Formula	Symmetry	System	Theory	Remark	Result	expt.
BaHf(BO3)2	R-3	-	r²SCAN	-	average volume per atom 13.0 Å³/atom	BaHf(BO3)2 (R3c): volume = 13.00 Å³/atom (295 K, diffraction)
Mo2N	P42/mnm	on the lattice of Ti2N	GGA-PBE	-	N(E) within ~0.2 eV of EF 0.702 states/eV per atom	-
Nb3Ir	Pm-3n, no. 223	-	GGA-PBEsol	without LO-TO splitting	highest optical phonon frequency at Γ 292 cm-1	-
LiMoF4	P2/c, no. 13	-	r²SCAN+U	-	largest site-resolved magnetic moment 1.68 μ_B; magnetic polarization J 0.00 T; magnetic energy difference ΔE = E_other − EFM (lowest-energy other order) -11 meV per magnetic atom	-
BaBe2(BO3)2	C2/c, no. 15	-	r²SCAN	-	formation energy -2.88 eV atom⁻¹	-
GaBPSb	P3m1	+3% biaxial strain in the (0001) plane, other dimensions held	PBEsol+D3(BJ)	-	hole effective mass (harmonic mean over directions) 0.212 m0	-
CuZrTe2	P3m1, no. 156	-	r²SCAN	-	crystal density 6.61 g/cm3; E_coh per atom 4.11 eV atom⁻¹; DOS at the Fermi level 0.38 per eV per atom	-
InNb2NCl2	P-3m1, no. 164	-	GGA-PBEsol	-	crystal density 5.47 g/cm3; DOS at the Fermi level 0.65 per eV per atom	-